Cu$_{2}$LaSi$_{2}$Y (space group P$\bar{3}$m1) by r2SCAN → volume 20.0 Å³ per atom
Pb5Ge2S5Se2 (space group R3m) by HSE06 → volume 25.6 Å³ per atom
GaH$_{4}$Rb (space group F$\bar{4}$3m), -0.5% biaxial strain in the (111) plane by PBEsol → volume 16.9 Å³ per atom
Ir$_{4}$La$_{5}$Sn$_{10}$ (space group P4/mbm) by r2SCAN → volume 25.0 Å³ per atom
La2Ge2Se (space group R-3m), at 8 GPa by mBEEF → volume 23.4 Å³ per atom
CsI$_{6}$RbSn (space group P4/nmm) by PBEsol → volume 42.3 Å³ per atom
kotulskite (PdTe) (space group P6$_{3}$/mmc) by AM05 → volume 21.0 Å³ per atom [expt.: volume = 21.17 Å³/atom (diffraction)]
K3Ca12Bi4Se3I3Br6 (space group Pm-3n) by r2SCAN → volume 32.9 Å³ per atom
AlSiZr$_{4}$ (space group I422) by r2SCAN → volume 20.2 Å³ per atom
AlInSc$_{3}$ (space group Cmcm) by r2SCAN → volume 21.7 Å³ per atom
KNbSe$_{3}$ (space group R$\bar{3}$) by r2SCAN+D3(BJ) → volume 28.0 Å³ per atom
CaPt$_{3}$SrZn (space group R3m), -0.75% uniaxial strain along [1-100] by MACE-MPA-0 (machine-learned potential) → volume 19.7 Å³ per atom